First-principles data

We ran r²SCAN on spinel Na2WO4 and found that its highest zone-centre vibrational wavenumber excluding the longitudinal-optical (LO) shift is 942 cm^-1, its phonon frequency ω of the strongest Raman-active mode with 700 < ω < 1400 cm⁻¹ is 942 cm^-1, its differential Raman cross-section per unit volume of the most intense peak between 700 and 1400 cm⁻¹ is 91.8 10⁻⁹ per cm and steradian, its total Raman scattering efficiency in the 700–1400 cm⁻¹ range (excluding LO modes) is 110.1 10⁻⁹ per cm and steradian and its Raman area ratio A_peak/A_total (strongest peak within 700–1400 cm⁻¹ over full spectrum) is 47 %. In the lab, it shows a highest zone-centre phonon of 925 cm⁻¹ (cubic spinel, powder, 300 K, Raman spectroscopy).
When Ca1 Mg1 O6 Ti2 [R3] is calculated with r²SCAN, the highest zone-centre vibrational wavenumber excluding the longitudinal-optical (LO) shift is 747 cm^-1, the phonon frequency ω of the strongest Raman-active mode with 120 < ω < 400 cm⁻¹ is 343 cm^-1, the differential Raman cross-section per unit volume of the most intense peak between 120 and 400 cm⁻¹ is 114.0 10⁻⁹ per cm and steradian, the total Raman scattering efficiency in the 120–400 cm⁻¹ range (excluding LO modes) is 472.5 10⁻⁹ per cm and steradian and the Raman area ratio A_peak/A_total (strongest peak within 120–400 cm⁻¹ over full spectrum) is 14 %.
We ran r2SCAN+rVV10 on cubic perovskite LiBaF3 and found that its highest zone-centre vibrational wavenumber excluding the longitudinal-optical (LO) shift is 393 cm^-1, its strongest IR peak wavenumber is 393 cm^-1, its fraction of the total IR intensity in the strongest line is 48 %, its band strength A of the most intense infrared absorption is 655 km/mol per formula unit and its volume-normalised total infrared band strength is 22.10 km/mol per Å³.
When Cu4 Lu5 Y1 [P4/m] is calculated with r²SCAN, the highest zone-centre vibrational wavenumber excluding the longitudinal-optical (LO) shift is 146 cm^-1, the minimum optical vibrational frequency is 37 cm^-1 and the in-phase vibration frequency of Y and its periodic replicas is 98 cm^-1.
When Ni2 P4 Sr1 [Fddd] is calculated with r²SCAN, the highest zone-centre vibrational wavenumber excluding the longitudinal-optical (LO) shift is 447 cm^-1, the minimum optical vibrational frequency is 79 cm^-1 and the in-phase vibration frequency of Sr and its periodic replicas is 116 cm^-1.
We ran r²SCAN on In2 La1 Zn2 [I4/mmm] and found that its highest zone-centre vibrational wavenumber excluding the longitudinal-optical (LO) shift is 230 cm^-1, its minimum optical vibrational frequency is 75 cm^-1 and its in-phase vibration frequency of La and its periodic replicas is 74 cm^-1.